composition & method & volume of the conventional unit cell [Å³] \\
\hline
AlBP2H5NO9 (P21/c, 76 atoms per cell, 295 K, diffraction) & experiment & 706.9 \\
CaSi2B2O8 (Pnma, 52 atoms per cell, diffraction) & experiment & 541.1 \\